DFT results

formula	symmetry	case	theory	remark	computed band gap [eV]	lab value
Sr2CeUO6	P21/c, No. 14	-	r2SCAN+U	-	1.12	-
Ni2Ga2Al	P-3m1, No. 164	-	hybrid DFT (HSE06)	-	0.00	-
MgCdS2	P4/mmm, No. 123	under 12 GPa pressure	r2SCAN0	-	2.21	-
GaCrSe3	Pnma, No. 62	-	hybrid DFT (HSE06)	-	1.92	-
Sr2ZnCoO2Se2	P3m1, No. 156	-	hybrid DFT (HSE06)	-	3.22	-
RbAg2ZnF5	Immm, No. 71	-	hybrid DFT (HSE06)	-	3.47	-
Ba3PbHf2O9	P-3m1	-	DFT (r2SCAN)	-	3.45	-
TiF	R-3m, No. 166	+2% (0001) biaxial strain, out-of-plane dimension fixed	HSE06+D3(BJ)	-	0.00	-
LaAu2In4	Pnma, No. 62	-	DFT (r2SCAN)	-	0.00	band gap 0 eV (a metal, no gap)
Tl2MnCrS4	Fddd	-	hybrid DFT (HSE06)	-	1.42	-
MgMn2Al5	I4/mmm, No. 139	-	DFT (PBEsol)	-	0.00	-
ZrGe2N4	P-3m1, No. 164	-	DFT (r2SCAN)	-	1.61	-
MgGa2Se4	P-42m, No. 111	-	hybrid DFT (HSE06)	-	2.29	MgGa2Se4 (defect chalcopyrite-like, tetragonal, I-4): band gap 2.96 eV (powder, 300 K, UV-Vis-NIR diffuse reflectance)
LaIr2B2C	I4/mmm, No. 139	-	hybrid DFT (HSE06)	-	0.00	-
Gd2Y3S6	C2/m, No. 12	-	DFT (r2SCAN)	-	0.00	-
InBiO4	Cmcm, No. 63	-	r2SCAN+rVV10	-	0.44	-
KIF2	P63/mmc, No. 194	-	hybrid DFT (HSE06)	-	3.06	-
BaAl2O4	P6322	+2.4% biaxial strain in the (0001) plane, other dimensions held	hybrid DFT (HSE06)	-	5.38	unstrained BaAl2O4 (P63): band gap 5.8 eV (approximate)
Y3Sc4	Immm	-	DFT (r2SCAN)	-	0.00	-
V6PdGa	Pm-3	-	PBEsol+SOC	-	0.00	-
Na2IrF6	P-31m	at 10 GPa	HISS	doubtful	3.19	-
PaHSeI	R3m, No. 160	-	hybrid DFT (HSE06)	-	2.21	-
Pb2SSe	I41/amd, No. 141	(110) facet, 10.6 Å thick layer	DFT (r2SCAN)	-	0.27	bulk PbS0.5Se0.5 (alloy, Fm-3m): band gap 0.33 eV (300 K)
Mo3Ru	P2/m	-	hybrid DFT (HSE06)	-	0.00	Mo3Ru (phase not stated): band gap 0 eV (a metal, no gap)
AlBO3	P21/c, No. 14	-	hybrid DFT (HSE06)	-	8.32	-
BaZnS2	Pnma, No. 62	-	hybrid DFT (HSE06)	-	3.23	-
BaYAgSTe2	Cmcm	-	TASK	-	1.68	-
FeOs2Be3	P63/mmc, No. 194	-	DFT (r2SCAN)	-	0.00	-
VHf2NbC4	C2/m, No. 12	(010) facet, 6.3 Å thick layer	optB88-vdW	-	0.00	-
U4Te3O4	I4/mmm, No. 139	[001] axis strained uniaxially by +3%	hybrid DFT (HSE06)	doubtful	0.00	-
SrCdAsI	R-3m	+2% biaxial strain in the (0001) plane, other dimensions held	r2SCAN+rVV10	-	0.87	-
CoPtAl5	Cm, No. 8	fixed CoNiAl5 cell	hybrid DFT (HSE06)	-	0.00	-